Simulation summary

Task: estimate the a hybrid's calculation of manganese's light (HSE06 ΔSCF on r2SCAN+U's structure, scaled to measurement) result for barytocalcite barium calcium carbonate.
Answer: Mn²⁺ emission energy 2.13 eV

Task: estimate the a hybrid's calculation of manganese's light (HSE06 ΔSCF on r2SCAN+U's structure, scaled to measurement) result for KCaPO4 (No. 156).
Answer: Mn²⁺ emission energy 2.19 eV

Task: estimate the a hybrid's calculation of manganese's light (HSE06 ΔSCF on r2SCAN+U's structure, scaled to measurement) result for cubic double perovskite barium zinc tungstate.
Answer: Mn²⁺ emission energy 1.70 eV

Task: estimate the a hybrid's calculation of manganese's light (HSE06 ΔSCF on r2SCAN+U's structure, scaled to measurement) result for MgCd3Cl8 (No. 164).
Answer: Mn²⁺ emission energy 1.89 eV